First-principles data

At the rev-vdW-DF2 level, tungsten hexaiodide (WI$_6$) [P-31m] shows a V/N of 35.9 Å3/atom.
At the HSE06 hybrid DFT level, Pb$_4$GeS$_5$ [P1] shows a V/N of 26.2 Å3/atom.
According to DFT (PBEsol), cubic lutetium dihydride has a V/N of 10.2 Å3/atom. Measurements on LuH2 (Fm-3m) find a volume of 10.62 Å³/atom (diffraction).
At the optB86b-vdW level, ScInN$_2$ [R-3m] shows a V/N of 12.1 Å3/atom.
According to SevenNet-l3i5 (machine-learned potential), Rb$_2$MnS$_2$ [Ibam] has a V/N of 30.4 Å3/atom. In the lab, Rb2MnS2 (Ibam) shows a volume of 29.44 Å³/atom (diffraction).
According to PBE+D3, CuAu-ordered GaAlN$_2$ ((001) biaxial strain, ε = +1%) has a V/N of 11.1 Å3/atom.
At the r2SCAN+rVV10 level, Fr$_2$PdBr$_2$Cl$_2$ [Pmm2] shows a V/N of 40.3 Å3/atom.
According to PET-MAD-S 1.6 (machine-learned potential), Nb$_2$WMo [Pmm2] (at 12 GPa) has a V/N of 15.8 Å3/atom.
According to DFT-LDA, BaZnAl [Pnma] has a V/N of 23.7 Å3/atom.
At the r2SCAN+rVV10 level, SbOF [P212121] shows a V/N of 16.2 Å3/atom. Experiment gives SbOF (Pnma) a volume of 16.62 Å³/atom (diffraction).
According to r2SCAN+D4, Cd$_2$As$_3$I [C2/c] has a V/N of 26.8 Å3/atom. When Cd2As3I (C2/c) is measured, the volume is 26.35 Å³/atom (diffraction).
At the DFT (PBEsol) level, delafossite silver indium oxide shows a V/N of 14.6 Å3/atom. When it is measured, the volume is 14.63 Å³/atom (diffraction).
According to r2SCAN meta-GGA, ThNbN$_3$ [R3m] has a V/N of 13.8 Å3/atom.
According to r2SCAN meta-GGA, Na3TlSiO4 [P-1] has a V/N of 14.3 Å3/atom.
At the DFT-LDA level, WC-type TaC [P-6m2] shows a V/N of 11.1 Å3/atom. As measured, TaC (Fm-3m) has a volume of 11.04 Å³/atom (diffraction).
According to r2SCAN+rVV10, K$_3$PO$_2$S$_2$ [Pnma] has a V/N of 22.2 Å3/atom.
According to DFT (PBEsol), FeSi-type PtAl has a V/N of 14.4 Å3/atom.
According to r2SCAN meta-GGA, RbNiMn$_2$O$_6$ [Cm] has a V/N of 14.2 Å3/atom.
At the r2SCAN meta-GGA level, cesium tetrabromocuprate (Cs$_2$CuBr$_4$) [Pnma] shows a V/N of 38.0 Å3/atom. Experimentally, Cs2CuBr4 (Pnma) has a volume of 37.52 Å³/atom (diffraction).
At the r2SCAN+rVV10 level, potassium tetrahydridozincate (K$_2$ZnH$_4$) [P2$_1$/m] (treated as non-magnetic) shows a V/N of 17.1 Å3/atom.
At the r2SCAN meta-GGA level, Li$_4$PdO$_4$ [C2/m] (treated as non-magnetic) shows a V/N of 10.2 Å3/atom.
According to r2SCAN meta-GGA, KNaMoO4 [P1] has a V/N of 16.3 Å3/atom.
At the r2SCAN meta-GGA level, Ba5Ga5Sn [P-6m2] shows a V/N of 31.4 Å3/atom.
According to r2SCAN meta-GGA, Ba2PCl [R-3m] has a V/N of 35.6 Å3/atom. As measured, it has a volume of 35.15 Å³/atom (diffraction).